Simulation summary

## LaNi2N4 (space group I4_1/a)
HSE06 hybrid DFT results
theoretical band gap: 0.00 eV

## Ca2V2O7 (calcium pyrovanadate) (space group P-1)
HSE06 hybrid DFT results
theoretical least direct gap: 4.59 eV
experiment: band gap = 2.67 eV (powder, UV-visible absorption edge)

## HfPtSi (space group F-43m), +1% uniaxial strain along [001]
PBE0 results
theoretical band gap: 2.48 eV

## Ba4BiS2 (space group Cmcm)
r²SCAN+rVV10 results
states at the Fermi level per eV per atom of its element (Ba 5d): 0.11
states at the Fermi level per eV per atom of its element (Bi 6s): 0.002
states at the Fermi level per eV per atom of its element (Bi 6p): 0.027
states at the Fermi level per eV per atom of its element (S 3p): 0.010

## LaMo6Se8 (space group R-3)
r2SCAN meta-GGA results
states at the Fermi level: 0.51 per eV per atom

## Na4RaSb2 (space group R-3m)
r²SCAN+rVV10 shifted to the HSE06 gap results
refractive index at long wavelengths: 2.87
electronic permittivity: 8.26
refractive index at 589 nm: 4.11
birefringence at long wavelengths: 0.064
birefringence at 589 nm: 0.109
onset of direct absorption at 1 per μm: 1.31 eV

## SrSnV2O8 (space group C2/c), at 300 K
r2SCAN meta-GGA results
cubic forces at classical thermal displacements percent of harmonic: 15
four phonon percent of heat carrying phonons scattering: 15
tunnelling percent of conductivity: 21

## SrLaPt2P2 (space group P-3m1)
r²SCAN+SOC results
density of states within about 0.2 eV of the Fermi level: 0.206 states/eV per atom

## Hf2Ti2In (space group Pmmm), 1 + 1 superlattice
BLYP results
density of states within about 0.4 eV of the Fermi level: 1.291 states/eV per atom

## PbGdFeTiO6(001) slab (space group P2_1)
r2SCAN meta-GGA results
surface ionization energy: 4.68 eV

## Co8P8Te5Se3 (space group P1)
LDA+U results
remark: doubtful: it includes the strain energy of another functional's geometry
energy of mixing from CoPSe and CoPTe in the Pbca structure: 19.66 meV/atom

## Cs4ThO4 (space group C2/m)
r²SCAN+rVV10 results
energy above hull: 0.0 meV/atom
cohesive energy: 4.58 eV/atom
density: 6.14 g/cm³
formation energy with spin-orbit coupling: -2.262 eV/atom

## Zr3GeO8(001) on a CaO(100) substrate
r²SCAN+rVV10 with HSE06 band edges results
valence offset (film less substrate): -2.69 eV
conduction offset (film less substrate): -2.29 eV

## TiNbPt6 (space group P4/mmm)
r2SCAN meta-GGA results
states at the Fermi level: 0.75 per eV per atom

## Sr4(CN2)N2 (space group Pnma)
r²SCAN with spin–orbit coupling results
valence spin splitting: 0.00 meV
valence spin splitting coefficient α: 0.00 eV Å
conduction spin splitting: 0.00 meV
conduction spin splitting coefficient α: 0.00 eV Å

## Sr7CaPd2O12 (space group R32), holes
r²SCAN with spin–orbit coupling results
highest power factor over relaxation time (with a coefficient of at least 100 microvolt per K, 300 K): 6.7 ×10¹⁰ W/(m K² s)

## Hf2ZrC2 (space group C2/m)
r2SCAN meta-GGA results
resistivity at 300 K: 20.6 μΩ cm

## alpha-magnesium orthogermanate, Mg self-interstitial (Mg_i)
r²SCAN with HSE06 band edges results
remark: further charges may be stable
transition level above valence band (+2/+1): 4.42 eV
transition level below conduction band (+2/+1): 1.05 eV
transition level above valence band (+1/0): 4.53 eV
transition level below conduction band (+1/0): 0.95 eV

## La2Y3Ru2 (space group C2/m)
r2SCAN meta-GGA results
states at the Fermi level: 0.73 per eV per atom

## FrPH4 (space group Cmcm)
r2SCAN meta-GGA results
formation energy: -0.21 eV per atom

## Rb2GdYSe4 (space group P-3m1)
r²SCAN+rVV10 results
field gradient Vzz (Rb): -5.82 ×10²¹ V/m²
field gradient's asymmetry (Rb): 0.00
quadrupole coupling size (Rb): 18.8 MHz
highest NQR line (Rb): 9.40 MHz
field gradient Vzz (Gd): 2.67 ×10²¹ V/m²
field gradient's asymmetry (Gd): 0.02

## CaNi2O4 (space group C2/c)
r²SCAN+U results
elastic constant (C46): -3.8 GPa

## Cs3H2F (space group Cmcm)
r2SCAN meta-GGA results
onset of strong absorption (10 per μm): 3.993 eV
reflectance at 589 nm: 7.289 %
refractive index at 589 nm: 1.740
extinction coefficient at 589 nm: 0.000
refractive index at 193 nm: 1.596
extinction coefficient at 193 nm: 0.300

## Cu4Au5 (space group I4/mmm)
r2SCAN meta-GGA results
density: 15.26 g/cm³
energy above competing phases: 21 meV/atom
cohesive energy: 3.66 eV/atom
states at Fermi level: 0.28 per eV per atom